1. SrSbS3 [C2/m, #12]: r2SCAN+rVV10 hole mass (along b) 0.075 m_e, hole mass (at 2° from a) 0.69 m_e, hole mass (at 2° from the normal to the ab plane) 3.1 m_e
2. BAl4N2As3 [I-4m2, #119]: r2SCAN volume 15.3 Å³/atom
3. C3H4BrN3O3Pb [Pna21]: r2SCAN+rVV10 shifted to the HSE06 gap refractive index at 589 nm (along a) 1.87, refractive index at 589 nm (along b) 1.89, refractive index at 589 nm (along c) 1.96
4. TiRuPt [P63/mmc]: PET-OMAD-S (machine-learned potential) lowest optical phonon at the zone centre (negative if imaginary) 84.64 cm⁻¹
5. MnCo7 [I4/mmm, #139]: r2SCAN largest atomic moment 3.31 μB, magnetisation 2.16 T, size of the spin polarisation at Fermi level 59 %, lead of parallel spins over the best other order 138 meV per magnetic atom
6. Li2CeCuCl8 [P-1, #2]: HSE06 calculated band gap 2.50 eV
7. RuCo2Al3 (110) [P4/mmm, #123], film 4.1 angstroms in thickness: PBEsol surface energy 2.56 J/m2
8. Ag2MgGeTe4 [I-42m], electrons: HSE06 + spin-orbit coupling highest power factor over relaxation time (with a coefficient of at least 100 microvolt per K, 300 K) 4.6 ×10¹⁰ W/(m K² s)
9. pyrochlore Lu2V2O7: HSE06 magnetic moment 0.18 μB/atom [experiment: saturation moment per atom 0.169 μB (pyrochlore, 4.2 K)]
10. Cs2RhVS4 [Fddd, #70]: r2SCAN+rVV10 Neel temperature 24 K, mean field temperature 60 K, Curie Weiss temperature 11 K, magnon bandwidth 25 meV, fastest magnon speed 7.0 km/s
11. Cd4Zn3S6Se [R3m, #160], 3 GPa: r2SCAN0 calculated smallest direct gap 2.802 eV
12. CuVO3 [R3c], no spin: r2SCAN+U density 5.45 g/cm³
13. Zr6FeGaSn [P-6], -3% biaxial strain in the (0001) plane: PET-OMAD-S (machine-learned potential) volume 19.7 Å³/atom
14. GdB6 on ZnO(0001): r2SCAN interface energy -2.59 J/m²
15. antimony(V) oxide (Sb2O5) [Fdd2, #43], biaxially strained by +1% in the (001) plane: PBEsol volume 14.4 Å³/atom [experiment: unstrained Sb2O5 (C2/c): volume 11.37 Å³/atom (diffraction)]
16. CaMn2P2 [I4/mmm]: r2SCAN magnetic moment 0.00 μB/atom
17. FeRuTe4 [P2/m, #10]: r2SCAN rms displacement along one axis at 0 K (Fe) 0.038 Å, rms displacement along one axis at 0 K (Ru) 0.031 Å, rms displacement along one axis at 0 K (Te) 0.032 Å
18. Si2(CN2)N2 [Aea2, #41], W at an interstitial site (W_i): DD-RSH-CAM emission width at 300 K (electron capture at charge +1) 0.74 eV
19. Ti2Cd [I4/mmm]: r2SCAN volume 18.2 Å³/atom [experiment: volume 18.36 Å³/atom (diffraction)]
20. a-Ca0.8Zr0.2O1.2/gallium nitride insulator-semiconductor interface: r2SCAN with hybrid band edges (remark: a learned potential made the glass; this method failed a lab check: barrier for electrons) electron barrier 1.546 eV
21. SrCu3O4 [Cmmm], (001) surface, ending in half a plane of Sr over Cu3O4, from the bulk band edges: HSE06 surface electron affinity 0.13 eV
22. La6Al2GeS14 [P3, #143], conduction-band electrons: r2SCAN + spin-orbit coupling Seebeck coefficient at 900 K (doping 1e+18 per cm³) -736 μV/K, Seebeck coefficient at 900 K (doping 1e+19 per cm³) -537 μV/K, Seebeck coefficient at 900 K (doping 1e+20 per cm³) -338 μV/K, Seebeck coefficient at 900 K (doping 1e+21 per cm³) -132 μV/K
23. Sr3Ni4In4 [I-43m, #217], temperature: 300: Boltzmann equation in r2SCAN mean width of the phonons, as a share of their frequency, at 300 K by the Boltzmann equation in r2SCAN 1.95 %
24. Sr2Pd4Sn3Bi [P-4m2, #115]: r2SCAN states at Fermi level with spin-orbit coupling 0.47 per eV per atom
25. RbPuP2S7 [P2_1/c, #14]: r2SCAN hole mass (along c) 30 m_e
26. CsKAu2Se2 [Amm2, #38]: r2SCAN+rVV10 shifted to the HSE06 gap refractive index at long wavelengths 2.22, electronic permittivity 4.95, refractive index at 589 nm 2.36, birefringence at long wavelengths 0.381, birefringence at 589 nm 0.461, onset of direct absorption at 1 per μm 3.24 eV
27. Sn3PS4F3 [R3, #146]: r2SCAN largest Pockels coefficient 10.4 pm/V, largest n3r 95.2 pm/V, largest n3r over the permittivity along the field 7.19 pm/V
28. NaLi2CeSb2 [P-3m1]: r2SCAN distance to the next valence band of its spin 0.00 eV
29. Ni [Fm-3m], +1.5% uniaxial strain along [111], other dimensions held: vdW-DF-cx magnetic moment 0.63 μB/atom [experiment: unstrained Ni (Fm-3m): saturation moment per atom 0.62 μB (ground state)]
30. lead(111)/1L zirconium triselenide junction: r2SCAN+rVV10 (remark: the sheet didn't stay whole) unrelaxed work of separation 0.899 J/m², spacing 3.04 Å, work function of the contact 3.96 eV, change of vacuum level on adding the sheet 1.14 eV
31. K3TlCo2F9 [P-3m1]: r2SCAN+U shifted to the HSE06 gap calculated onset above band gap 0.34 eV, onset of direct absorption at 10 per μm 2.95 eV, direct absorption at 589 nm 0.54 per μm, efficiency of an ideal solar cell 0.5 μm thick by direct absorption 17.1 %
32. ZrNbGeS6 [P3m1, #156]: r2SCAN+rVV10 formation energy -1.14 eV/atom